First-principles data

formula; space group; case; lab value; functional; remark; result
NaErO₂; C2/c, No. 15; -; -; r2SCAN; -; "electron DOS effective mass 0.42 mₑ; N_C (300 K) 6.8e+18 per cm³; gap to the next-higher conduction band 0.23 eV"
V₄Ga₂BC; Pm, No. 6; -; -; SevenNet-l3i5 (machine-learned potential); -; E_mix (ref. V₂GaC and V₂GaB, both R3m) 0.630 meV/atom
CaScAl₄; F-43m, No. 216; -; -; r2SCAN; -; B_0 76 GPa
Mg₃La₃AlGa₂Si₃; C2, No. 5; -; -; r2SCAN+SOC; -; density of electronic states g(E) within roughly 0.4 eV on either side of the Fermi level 0.360 states/eV per atom
KAg₂PS₄; I-42m, No. 121; -; volume 22.56 Å³/atom (diffraction); PBEsol; -; atomic volume 21.9 Å^3/atom
MoS2 on GaS; -; -; -; r2SCAN+rVV10 with HSE06 band edges; -; conduction band offset (top layer relative to the bottom layer) -0.645 eV
In₂Se₃ (diindium triselenide); C2/m, No. 12; -; In2Se3 (R-3m): volume 27.85 Å³/atom (diffraction); r2SCAN+rVV10; -; atomic volume 28.6 Å^3/atom
tetragonal K₂PtCl₄(100)/rhombohedral La₂GeI₂(0001) heterostructure, coincidence cell 2; -; -; -; r2SCAN+rVV10 with HSE06 band edges; -; "valence band offset (film relative to the substrate) -0.0484 eV; conduction band offset (film relative to the substrate) 2.39 eV"
monolayer GeSe on Ni(111); -; -; -; r2SCAN+rVV10; the sheet didn't stay whole; "work per unit area to rigidly separate the interface 1.966 J/m^2; equilibrium interlayer distance d_eq 2.139 Å; contact work function 4.974 eV; vacuum level (VL) shift due to the added sheet -0.526 eV"
Ta6CrRh; I4/mmm; -; -; r2SCAN; -; density of states at the Fermi level 0.59 per eV per atom
In₄Al₂NP₅; Pm, No. 6; neutral Pᵢ, relative to the pure elements, supercell of 24 atoms; -; PET-OMat-S (machine-learned potential); -; energy of formation 1.81 eV
Rb2UOCl5; I4mm; -; -; r2SCAN+U; -; total magnetic moment per atom 0.11 μB/atom
amorphous InGaZnO₄; -; Pt_In, average over sites; -; HSE06; "this method failed its lab check; a learned potential made the glass; often metastable"; "(−/2−) level relative to the valence band maximum 3.64 eV; (−/2−) level's depth below the conduction band minimum -0.90 eV; (−/3−) level relative to the valence band maximum 3.44 eV; (−/3−) level's depth below the conduction band minimum -0.71 eV"
LiCuP₂O₆; C2/c, No. 15; -; -; HSE06; -; calculated minimum direct band gap 3.93 eV
Ca₅Ir₂Zn₅; C2/m, No. 12; -; -; r2SCAN; -; worst-axis resistivity scaling figure of merit ρ_0 × λ 36.5 ×10⁻¹⁶ Ω m²
Mg6Ni5Cu; Cmmm; -; -; r2SCAN; -; "average Bader charge of Mg 1.56 e; average Bader charge of Ni -1.60 e; average Bader charge of Cu -1.37 e"
P₂Se₂O₉; Cc, No. 9; neutral V_O, 4a site (0.49, 0.11, 0.38), O-rich conditions; -; r2SCAN; -; "formation energy before relaxation 2.06 eV; net magnetic moment change Δμ 0.0 μB"
Cs2Ag2HfTe4; C222; -; -; HSE06; -; calculated band-gap energy 2.10 eV
Sr₆IrIn₂; P2₁/c, No. 14; Mössbauer signal from 193Ir nuclei; -; r2SCAN; -; δ_IS (Ir, rel. to Ir metal) 3.21 mm/s
Ca₂MgSi₂O₇ (dicalcium magnesium disilicate); P2₁/c, No. 14; -; -; r2SCAN; -; "electron DOS effective mass 0.47 mₑ; N_C (300 K) 8.2e+18 per cm³; gap to the next-higher conduction band 1.55 eV; m_h* 6.3 mₑ; hole density-of-states effective mass 5.5 mₑ; effective valence band density of states (300 K) 3.2e+20 per cm³"
Cu₂NiCr₃Se₈; R-3m, No. 166; -; -; r2SCAN; -; "nearest-neighbour Cu–Se distance 2.36 Å; nearest-neighbour Ni–Se distance 2.46 Å; nearest-neighbour Cr–Se distance 2.50 Å"
Ca₀.₇₄₃Pb₀.₂₅₇Te; Fm-3m, No. 225; random solid solution; -; r2SCAN+rVV10; -; "avg. NN spacing (Pb–Te) 3.23 Å; avg. NN spacing (Ca–Te) 3.19 Å"
Rb₂PtAs₂; C2/c, No. 15; neutral Ptᵢ, relative to the pure elements, supercell of 30 atoms; -; HSE06; -; energy of formation 0.74 eV
ferroelectric lithium tantalate; -; Nᵢ; -; r2SCAN with HSE06 band edges; -; "(−/3−) level relative to the valence band maximum 4.05 eV; (−/3−) level's depth below the conduction band minimum 1.33 eV"